{"formula": "Sc2GeTe4", "sg": "R-3m", "xc": "rVV10", "remark": "without LO-TO splitting", "ω_max(Γ) [cm^-1]": 226}
{"formula": "RhAl3", "sg": "Pm-3n, cubic", "xc": "rVV10", "remark": "without LO-TO splitting", "ω_max(Γ) [cm^-1]": 555}
{"formula": "LaAgMgCd4", "sg": "P4/mmm", "xc": "HSE06", "remark": "without LO-TO splitting", "ω_max(Γ) [cm^-1]": 189}
{"formula": "NaCl-type tin(II) selenide", "case": "ε_[111] = -3%, uniaxial", "xc": "optPBE-vdW", "remark": "without LO-TO splitting", "ω_max(Γ) [cm^-1]": 30}
{"formula": "Ga3AlAs2Sb2", "sg": "Pmm2, orthorhombic", "case": "+0.8% equibiaxial strain in (100)", "xc": "HSE06", "remark": "without LO-TO splitting", "ω_max(Γ) [cm^-1]": 355}
{"formula": "Li2ThGeSe4", "sg": "P2/m, monoclinic", "xc": "r2SCAN", "remark": "without LO-TO splitting", "ω_max(Γ) [cm^-1]": 253}
{"formula": "CrGe2", "sg": "I4/mmm, tetragonal", "xc": "SevenNet-0 (machine-learned potential)", "remark": "without LO-TO splitting", "ω_max(Γ) [cm^-1]": 170}
{"formula": "wurtzite cadmium(II) selenide", "sg": "P6_3mc, hexagonal", "case": "+1% equibiaxial strain in (10-10)", "xc": "PBEsol", "remark": "without LO-TO splitting", "ω_max(Γ) [cm^-1]": 180}
{"formula": "Cs2NaBi", "sg": "P6_3/mmc, hexagonal", "xc": "r2SCAN+rVV10", "remark": "without LO-TO splitting", "ω_max(Γ) [cm^-1]": 128}
{"formula": "Hf3TiO8", "sg": "C2/m, monoclinic", "xc": "PBEsol", "remark": "without LO-TO splitting", "ω_max(Γ) [cm^-1]": 792}
{"formula": "3R-silver indium oxide", "xc": "r2SCAN", "remark": "without LO-TO splitting", "ω_max(Γ) [cm^-1]": 611, "measured": "highest zone-centre phonon 614 cm⁻¹ (3-layer polytype, powder, Raman)"}
{"formula": "CaNi3B", "sg": "P4mm", "xc": "HSEsol", "remark": "without LO-TO splitting", "ω_max(Γ) [cm^-1]": 520}
{"formula": "SrZn3(CO3)4", "sg": "R32, rhombohedral", "xc": "r2SCAN", "remark": "has imaginary modes; without LO-TO splitting", "ω_max(Γ) [cm^-1]": 1506}
{"formula": "Ti2CSi", "sg": "P6_3/mmc, hexagonal", "case": "+0.5% equibiaxial strain in (0001)", "xc": "PBEsol", "remark": "without LO-TO splitting", "ω_max(Γ) [cm^-1]": 643}
{"formula": "Hg3ZnS2Te2", "sg": "Pmm2, orthorhombic", "case": "+1.2% equibiaxial strain in (001)", "xc": "r2SCAN", "remark": "without LO-TO splitting", "ω_max(Γ) [cm^-1]": 246}
{"formula": "Ba3(BO3)As", "sg": "P6_3/mmc, hexagonal", "xc": "r2SCAN", "remark": "without LO-TO splitting", "ω_max(Γ) [cm^-1]": 1198}